Simulation summary

Task: estimate the r2SCAN result for orthorhombic cadmium diphosphide (Pna21, #33) (remark: doubtful: two programs disagree under PBEsol).
Answer: lattice parameter a 9.935 angstrom and average distance from the Cd site to its 4 nearest neighbors 2.589 angstrom
When CdP2 (Pna21) is measured, a = 9.9, b = 5.408, c = 5.171 Å (diffraction, on the paper's own axes).

Task: estimate the r2SCAN+rVV10 shifted to the HSE06 gap result for triclinic C15H17N5O (P-1, #2).
Answer: calculated absorption edge offset above E_g 0.05 eV, optical absorption edge at 10 μm⁻¹ (direct transitions only) 3.01 eV, direct contribution to the absorption coefficient at 589 nm 0.00 per μm and ideal solar conversion efficiency of a 0.5 micron thick PV cell without phonon-assisted absorption 3.5 %

Task: estimate the r2SCAN result for ScZr2Au (P4mm).
Answer: atomic volume 21.7 A^3/atom

Q: What does r2SCAN give for geikielite (MgTiO3) (R-3)?
A: The κ_ph,a (300 K, r2SCAN BTE) is 12.30 W m⁻¹ K⁻¹, the b-axis κ_l at T = 300 K obtained by solving the BTE with the r²SCAN functional is 12.30 W m⁻¹ K⁻¹, the lattice thermal conductivity along the c axis at 300 K (BTE, r2SCAN) is 11.35 W m⁻¹ K⁻¹, the phonon MFP at 50% of cumulative κ_L at 300 K from the Boltzmann transport equation with r2SCAN is 47.8 nm, the Tr(κ_L)/3 of the isotopically pure material at 300 K (BTE, r2SCAN functional) is 12.12 W m⁻¹ K⁻¹ and the τ_4ph⁻¹/τ_tot⁻¹ for heat-carrying modes (r2SCAN-BTE, T = 300 K) is 4.0 %.
In the lab, MgTiO3 (R-3) shows a thermal conductivity of 7.53 W/(m K) (commercial dielectric ceramic grade) and a thermal conductivity of 6.7 W/(m K) (ceramic, 298 K, 1.7% porosity).

Q: What does PBEsol+D3(BJ) give for RbCaH3 (Pm-3m) (+0.8% biaxial strain in the (001) plane) (remark: doubtful)?
A: The harmonic mean of the directional hole effective masses is 1.168 m0.

Q: What does r2SCAN give for rhombohedral Cd2Pd3O8 (R-3m, #166)?
A: The valence-band separation E_v1 − E_v2 is 0.00 eV.

Task: estimate the r2SCAN result for Zr3MnRu4 (P4/mmm).
Answer: magnetic moment per atom 0.00 μ_B/atom

Task: estimate the r2SCAN with spin–orbit coupling result for tetragonal Li2SrGeTe4 (I-42m, #121).
Answer: magnitude of the valence-band spin splitting 0.00 meV and spin splitting Δ_CB 0.00 meV

Q: What does r2SCAN give for Se impurity on the As site at the Au(001)/GaAs(001) interface (areal density 0.78 × 10¹⁴ cm⁻²) (remark: the reference site may not be converged; an idealized interface; this method failed its lab check on Si and Ge)?
A: The interfacial segregation energy relative to bulk GaAs is -0.76 eV.

Q: What does r2SCAN give for orthorhombic CsRbLi4BiSb (Pmm2, #25) (remark: without LO-TO splitting)?
A: The maximum zone-center phonon frequency (no LO-TO splitting) is 389 cm-1.

Task: estimate the HSE06 with spin–orbit coupling result for electron transport in monoclinic C5H4Cl2Cu3N3 (P21/m, #11).
Answer: Seebeck coefficient at 600 K and a carrier concentration of 1e+18 cm⁻³ -696 uV/K, Seebeck coefficient at 600 K and a carrier concentration of 1e+19 cm⁻³ -498 uV/K, Seebeck coefficient at 600 K and a carrier concentration of 1e+20 cm⁻³ -301 uV/K and Seebeck coefficient at 600 K and a carrier concentration of 1e+21 cm⁻³ -110 uV/K

Task: estimate the r2SCAN result for tetragonal Hf4CoGa (P4/mcc, #124).
Answer: N(E_F) with SOC 1.13 per eV per atom

Task: estimate the r2SCAN with HSE06 band edges result for a NiGe contact on BeTe(110) (remark: this method failed a lab check: a barrier's change between two contacts on one III–V crystal; this method failed a lab check: a barrier's change between two nitrides or other such compounds on Si or Ge).
Answer: Schottky barrier height for electrons 1.76 eV and Schottky barrier height for holes 0.648 eV

Task: estimate the r2SCAN result for hexagonal Li4MgGa (P6/mmm, #191).
Answer: lowest principal value of ρ_e-ph at 300 K from the r2SCAN functional 14.97 μΩ cm

Task: estimate the r2SCAN+rVV10 with HSE06 band edges result for a magnesium self-interstitial in trigonal BaMg2Bi2 (P-3m1, #164) (at the chemical potential limit most favorable to the defect) (remark: further charges may be stable).
Answer: defect formation energy at mid-gap 0.74 eV

Task: estimate the HSE06 result for the rhombohedral Cu2NiMn3O8(0001) surface (R-3m, #166) (terminated by half a layer of Ni, with Cu beneath, from the bulk band edges).
Answer: surface electron affinity (EA) 3.48 eV

Task: estimate the r2SCAN+U result for tetragonal RaCuSi2O6 (I4/mmm, #139).
Answer: magnetic moment per atom 0.00 μ_B/atom

Q: What does PBEsol give for trigonal Na2ThP2 (P-3m1, #164)?
A: The softest optical mode frequency at q = 0 (negative if unstable) is 124.7 cm-1, the ⟨ε_∞⟩ is 9.734 and the direction-averaged n(0) is 3.120.

Q: What does HSE06 with spin–orbit coupling give for electron transport in orthorhombic WMoO6 (Amm2, #38)?
A: The Seebeck coefficient at 600 K and a carrier concentration of 1e+18 cm⁻³ is -648 uV/K, the Seebeck coefficient at 600 K and a carrier concentration of 1e+19 cm⁻³ is -451 uV/K, the Seebeck coefficient at 600 K and a carrier concentration of 1e+20 cm⁻³ is -263 uV/K and the Seebeck coefficient at 600 K and a carrier concentration of 1e+21 cm⁻³ is -90 uV/K.

Q: What does HSE06 give for trigonal Ba3As6N8O6 (P-3, #147)?
A: The ρ_calc is 5.162 g/cm³, the mean NN distance is 1.861 angstrom, the lattice parameter a is 7.778 angstrom, the length of lattice vector c is 6.567 angstrom and the average bond length from As to its 4 closest atoms is 1.756 angstrom.

Q: What does r2SCAN give for MgZrSe2 (P63/mmc)?
A: The wavenumber of the most intense infrared band is 290 cm-1, the maximum IR mode intensity is 473 km/mol, the total IR intensity is 976 km/mol and the max. polar LO freq. is 346 cm-1.

Task: estimate the r2SCAN result for tetragonal Cu2AlSnSe4 (I-42m, #121).
Answer: Poisson's ratio 0.41, ρ_calc 5.13 g/cm³ and inverse volume compressibility 60.2 GPa

Task: estimate the r2SCAN with spin–orbit coupling result for p-type transport in triclinic AgZn3InS5 (P1, #1).
Answer: Seebeck coefficient at 600 K and a carrier concentration of 1e+18 cm⁻³ 666 uV/K, Seebeck coefficient at 600 K and a carrier concentration of 1e+19 cm⁻³ 468 uV/K, Seebeck coefficient at 600 K and a carrier concentration of 1e+20 cm⁻³ 277 uV/K and Seebeck coefficient at 600 K and a carrier concentration of 1e+21 cm⁻³ 114 uV/K

Q: What does r2SCAN give for cubic Ru2ZrSi (Fm-3m, #225)?
A: The high-frequency edge of the phonon DOS is 374 cm-1, the frequency of the uppermost LO branch as q → 0 is 313 cm-1, the average phonon wavenumber is 213 cm-1, the Debye temperature θ_D from the average phonon frequency is 408 K, the largest frequency gap in the phonon band structure is 0 cm-1 and the ZPE is 39.6 meV/atom.

Task: estimate the r2SCAN+U result for triclinic BaV3O8 (P-1, #2).
Answer: phonon contribution to the Helmholtz free energy (T = 50 K) 70 meV/atom, phonon contribution to the Helmholtz free energy (T = 100 K) 68 meV/atom, phonon contribution to the Helmholtz free energy (T = 200 K) 58 meV/atom, phonon contribution to the Helmholtz free energy (T = 298 K) 40 meV/atom, phonon contribution to the Helmholtz free energy (T = 600 K) -51 meV/atom and phonon contribution to the Helmholtz free energy (T = 1000 K) -225 meV/atom

Task: estimate the r2SCAN+U+rVV10 result for monoclinic Bi2FeO(SeO3)2Cl3 (P21/m, #11).
Answer: size of the spin moment per iron atom with spin-orbit interaction included 3.97 μ_B

Task: estimate the SG4 result for rhombohedral Ag8In3Bi (R3m, #160) (remark: doubtful: the k-mesh, or the interpolation on it, may be too coarse).
Answer: near-Fermi-level density of states (DOS, window half-width ≈ 0.4 eV) 0.282 states/eV per atom

Task: estimate the r2SCAN result for orthorhombic yttrium tungstate.
Answer: electronic part of the relative permittivity (ε_el) 2.65, ionic contribution to the dielectric constant 3.48, optical index n 1.63, double refraction 0.020, reflectivity below the band gap 0.057 and electronic polarizability α_e 30.4 Å³ per formula unit

Task: estimate the r2SCAN+U result for Sr2FeWO6 (P21/c).
Answer: C46 -2.9 GPa

Task: estimate the r2SCAN+U result for orthorhombic La12Ni6O25 (C222, #21).
Answer: C44 77.2 GPa, C55 100 GPa and C66 77.3 GPa

Q: What does r2SCAN give for tetragonal TbBi2O4Cl (P4/mmm, #123) (remark: without LO-TO splitting)?
A: The maximum zone-center phonon frequency (no LO-TO splitting) is 549 cm-1.

Q: What does PET-MAD-S 1.6 (machine-learned potential) give for Cu8Se (I4/mmm)?
A: The atomic volume is 12.4 A^3/atom.